First-principles data

Task: estimate the r2SCAN result for GaSi3C3N (Pm).
Answer: bulk modulus 221 GPa

Task: estimate the r2SCAN result for La2YGa2 (P4/mbm).
Answer: bulk modulus 53 GPa

Task: estimate the r2SCAN result for CrRu6Al5 (Cmmm).
Answer: bulk modulus 235 GPa

Q: What does SevenNet-l3i5 (machine-learned potential) give for Ca2Mg3Pd (R-3m)?
A: The bulk modulus is 37 GPa.

Q: What does r2SCAN give for Er2NiS (R-3m)?
A: The bulk modulus is 88 GPa.

Q: What does r2SCAN give for HfRh6Zn5 (Cmmm)?
A: The bulk modulus is 196 GPa.

Task: estimate the r²SCAN+rVV10 result for Hg3Te2S (Imm2).
Answer: bulk modulus 48 GPa

Task: estimate the PBE0 result for rock-salt SrSe.
Answer: bulk modulus 44 GPa
As measured, it has a bulk modulus of 45.2 GPa (powder).

Q: What does r²SCAN+rVV10 give for BiS2 (C2/m)?
A: The bulk modulus is 38 GPa.
In the lab, it shows a bulk modulus of 35.5 GPa (monoclinic high-pressure phase, powder XRD in diamond anvil cell).

Task: estimate the r²SCAN+D4 result for ZrTe3 (P21/m).
Answer: bulk modulus 30 GPa

Task: estimate the r²SCAN+rVV10 result for Ba4SiAs4 (P-43n).
Answer: bulk modulus 42 GPa

Q: What does r2SCAN give for Ir2ZrIn (I4/mmm)?
A: The bulk modulus is 211 GPa.

Task: estimate the r2SCAN result for HfRhCuIn (F-43m).
Answer: bulk modulus 161 GPa

Task: estimate the r2SCAN result for Nb3CrFe3Co3Ge2 (P3m1).
Answer: bulk modulus 141 GPa

Task: estimate the r2SCAN result for La2LuZr3Ga4 (C222).
Answer: bulk modulus 74 GPa

Q: What does r2SCAN give for HfZr3N2 (P-3m1)?
A: The bulk modulus is 163 GPa.

Task: estimate the r2SCAN result for BaFeRuAs2 (I-4m2).
Answer: bulk modulus 75 GPa

Q: What does HSE06 give for Al2Ga3N4P (Imm2)?
A: The bulk modulus is 166 GPa.

Q: What does optB88-vdW give for cubic SrF2 (Fm-3m)?
A: The bulk modulus is 71 GPa.
In experiments on SrF2 (Fm-3m), the bulk modulus is 71.37 GPa (fluorite, 298 K, adiabatic, ultrasonic pulse).

Q: What does PET-OMAD-S (machine-learned potential) give for SnGeSi2O8 (Cmmm)?
A: The bulk modulus is 245 GPa.

Q: What does PBEsol give for Zr2NiGeSi (C2/m)?
A: The bulk modulus is 161 GPa.

Task: estimate the r2SCAN result for Sc2PtAu (P4/mmm).
Answer: bulk modulus 132 GPa

Q: What does r2SCAN give for LiCr4AlC2 (Pmma)?
A: The bulk modulus is 110 GPa.

Task: estimate the r2SCAN result for Sc5Pd4Sn (P4/mmm).
Answer: bulk modulus 107 GPa